compound  space group  case  measured  theory  remark  top optical phonon [cm-1]
NbWSiC3  P3m1  -0.8% biaxial strain in the (10-10) plane  -  DFT-r2SCAN  without LO-TO splitting  768
Al5As4Bi  #82  -  -  DFT-PBEsol  without LO-TO splitting  346
cesium iodate  #160  (0001) biaxial strain, ε = -1.6%  -  BLYP  without LO-TO splitting  641
SrY2S3 (strontium yttrium sulfide)  #71  -  -  PET-OMat-S (machine-learned potential)  without LO-TO splitting  296
Hg2GeSiAs4  I-42m  on the lattice of Cd2GeSiAs4  -  DFT-r2SCAN  without LO-TO splitting  374
Zn2GeO4  R-3  -  highest zone-centre phonon = 802 cm⁻¹ (micro-Raman)  DFT-r2SCAN  without LO-TO splitting  798
HfRuI6 (hafnium ruthenium iodide)  #162  (0001) biaxial strain, ε = -0.75%  -  r2SCAN+D3(BJ)  without LO-TO splitting  198
MnSiF6  R-3  -  -  r2SCAN+U  without LO-TO splitting  707
V2Sn  I4/mmm  at 9 GPa  -  DFT-HSE06  without LO-TO splitting  291
Y2ZnIn intermetallic  #123  uniaxial strain ∥ [001]: +2.4%  -  DFT-r2SCAN  without LO-TO splitting  149
Cr8N (chromium nitride)  #225  -  -  DFT-HSE06  without LO-TO splitting  676
RbCd(CO3)F  #188  -  RbCd(CO3)F (P-6m2): highest zone-centre phonon = 1442 cm⁻¹ (powder, FTIR absorption in KBr)  DFT-r2SCAN  without LO-TO splitting  1437
Na2SrSnS4 (sodium strontium tin sulfide)  #121  -  -  PBEsol+D3  without LO-TO splitting  343
In2B2Al3Sb7  #160  -  -  PET-OMat-S+D3(BJ) (machine-learned potential)  without LO-TO splitting  532
Sc5CuIn3 intermetallic  #193  -  -  DFT-r2SCAN  has imaginary modes; without LO-TO splitting  258
barium thiosilicate  #62  -  -  r2SCAN+rVV10  without LO-TO splitting  558
Ge13C  #119  (001) biaxial strain, ε = +1%  -  DFT-PBEsol  without LO-TO splitting  430
Ca2GdIn9 intermetallic  #139  -  -  SevenNet-l3i5 (machine-learned potential)  without LO-TO splitting  136
LaAuSi  Pmmm  -  -  DFT-PBEsol  without LO-TO splitting  377
francisite-type YCu3O2(SeO3)2Cl  -  -  -  DFT-r2SCAN  without LO-TO splitting  821
ScNiAs (scandium nickel arsenide)  #216  -  -  DFT (LDA)  without LO-TO splitting  280
PdIn2  I4/mcm  -  -  HSE12s  without LO-TO splitting  189
SrBe3O4 (strontium beryllium oxide)  #190  -  -  DFT-r2SCAN  without LO-TO splitting  1004
Al5N2P2As  #160  -3% [1-100] uniaxial strain, lateral dimensions fixed  -  PET-OMat-S (machine-learned potential)  without LO-TO splitting  702